First-principles data

## Ag2GeMgS4 [I-4]
LDA results
E_form: -0.6 eV atom⁻¹

## Au2BaSbSe4 [I222]
r2SCAN+rVV10 results
E_form: -0.6 eV atom⁻¹

## Au2CuZn4 [R-3m]
PBEsol results
E_form: -0.2 eV atom⁻¹

## Co6Ge6Li [P6/mmm]
r2SCAN results
E_form: -0.1 eV atom⁻¹

## Pt4Si [P4/nmm]
OFR2 results
remark: doubtful: it includes the strain energy of another functional's geometry
E_form: -0.4 eV atom⁻¹

## CuFe2Pd3 [P4/mmm]
r2SCAN results
E_form: -0.1 eV atom⁻¹

## K2TlBr3 [Immm]
r2SCAN+rVV10 results
E_form: -1.6 eV atom⁻¹

## CaHf4Se8 [R-3m]
r2SCAN+rVV10 results
E_form: -1.6 eV atom⁻¹

## Sc2Si2N4Se [P21/c]
r2SCAN+rVV10 results
E_form: -1.5 eV atom⁻¹

## Ba7Bi3NaSe3 [R3]
r2SCAN results
E_form: -1.6 eV atom⁻¹

## Fe5Mn2Pt [P4mm]
vdW-DF2 results
E_form: 0.0 eV atom⁻¹

## ordered FrCl0.25Br0.75 [Pm-3m]
PBEsol results
E_form: -1.8 eV atom⁻¹

## Ga3LaZn [I4mm]
PET-OMAD-S (machine-learned potential) results
E_form: -0.5 eV atom⁻¹

## gallium monoiodide [I4/mmm]
r2SCAN+rVV10 results
E_form: -0.2 eV atom⁻¹

## C15 CaPt2
r2SCAN results
E_form: -1.0 eV atom⁻¹

## LuCoIrGe2 [I-4m2]
PBEsol results
E_form: -0.6 eV atom⁻¹

## A15 Cr3Ga [Pm-3n]
PBE+D3 results
E_form: -0.1 eV atom⁻¹
measured: formation enthalpy = -47.1 kJ/mol (by high-temperature direct synthesis calorimetry)

## molybdenum dioxide [I4_1/amd]
r2SCAN+U results
E_form: -1.9 eV atom⁻¹
measured: MoO2 (P21/c): formation enthalpy = -143 kcal/mol, or -2.07 eV/atom (298 K)

## AuSbSr2 [Fm-3m]
HSE06 results
remark: doubtful: it includes the strain energy of another functional's geometry
E_form: -1.0 eV atom⁻¹

## MnRu2Tc2V3 [Fmmm]
r2SCAN+rVV10 results
E_form: -0.3 eV atom⁻¹

## vanadium tetraphosphide [C2/c]
PBEsol results
E_form: -0.4 eV atom⁻¹

## As4BeMgPb2 [I-4]
rVV10 results
E_form: -0.1 eV atom⁻¹

## Sc6Te2Zn [P-62m]
r2SCAN results
E_form: -0.7 eV atom⁻¹

## tungsten(VI) oxide [Cmcm]
r2SCAN results
E_form: -2.3 eV atom⁻¹
measured: WO3 (yellow, P21/c): formation enthalpy = -840 kJ/mol (298 K)

## Au4Cu2Li3 [C2/m]
WC results
remark: doubtful: it includes the strain energy of another functional's geometry
E_form: -0.3 eV atom⁻¹

## Cu2GeO3 [Imm2]
r2SCAN results
E_form: -1.0 eV atom⁻¹

## Cu4Te4Ti [P-43m]
r2SCAN+rVV10 results
E_form: -0.3 eV atom⁻¹

## BaZnSb2O5 [C2/c]
r2SCAN results
E_form: -1.9 eV atom⁻¹

## BaO3Pd [P6_3/mmc]
LDA results
remark: doubtful: it includes the strain energy of another functional's geometry
E_form: -1.7 eV atom⁻¹

## AsO5S [P-1]
r2SCAN results
E_form: -1.1 eV atom⁻¹

## Fe14CoPd [I4/mmm]
r2SCAN results
remark: doubtful: it includes the strain energy of another functional's geometry
E_form: 0.0 eV atom⁻¹

## ordered Ta0.5Nb0.5Pd [P4/mmm]
r2SCAN results
E_form: -0.3 eV atom⁻¹